Compound  Space group  System  Theory  Remark  Computed band gap [eV]  observed
VS2H  R3m  +3% uniaxial strain along [1-100], other dimensions held  HSE06+D3  -  1.64  -
Pd7Te  Fm-3m  -  HSE06 hybrid DFT  -  0.00  -
KRbS4W  P21/m  -  HSE06 hybrid DFT  -  2.82  -
BiK2PrS4  P2/m  -  r2SCAN+rVV10  4f levels left out  2.45  -
HfSe2Br2  C2/m  -  evGW@r2SCAN  doubtful: the step to a band edge, which was taken from another method's bands, may not hold here  3.16  -
CeCl2O2Sm  P4mm  -  HSE06 hybrid DFT  4f levels left out  3.40  -
Ti6ZnSn  P4/mmm  1 + 1 superlattice  TPSS  -  0.00  -
Cu2NiPSe4  P1  -  HSE06 hybrid DFT  -  0.44  -
Zr2Cr3Fe  C2/m  -  r2SCAN meta-GGA  -  0.00  -
scandium orthotantalate (ScTaO4)  C2/c  (001) in-plane biaxial strain of -2.4%  r2SCAN meta-GGA  -  4.23  -
Al3Ga2P5  R3m  -  r2SCAN0  -  3.06  -
A15 Nb3Ge  Pm-3n  -1.5% biaxial strain in the (111) plane  SG4  -  0.00  unstrained Nb3Ge (A15, Pm-3n): band gap = 0 eV (a metal, no gap)
BaLaAgTe3  Cmcm  -  HSE06 hybrid DFT  -  1.57  -
Rb2GeTeO6  R3  -  HSE06 hybrid DFT  -  4.58  -
AuCdCsS2  Cmme  -  r2SCAN+rVV10, corrected for spin-orbit coupling  -  2.39  AuCdCsS2 (orthorhombic): band gap = 3.06 eV
C17H16O  P21  -  HSE06 hybrid DFT  -  4.14  -
BiCaNSr2  P4/mmm  -  GW (G0W0 from r2SCAN)  -  0.88  -
B20 iron monosilicide  -  -  HSE06 hybrid DFT  -  1.48  band gap = 0.07 eV (cubic B20, single crystal, infrared reflectivity)
NiO9P2Te  Pnma  -  HSE06 hybrid DFT  -  3.21  -
Cs2SiP2  Ibam  on the lattice of Cs2GeP2  HSE06 hybrid DFT  -  2.03  -
CaCu4In  F-43m  +3% biaxial strain in the (110) plane  r2SCAN meta-GGA  -  0.00  -
S2Se2Te2W3  P3m1  external pressure of 1.5 GPa  evGW@r2SCAN  -  1.00  -
Al2GeTe  I-42d  -  SCAN  -  1.27  -
BrF2Fr  R-3m  -  HSE06 hybrid DFT  -  4.86  -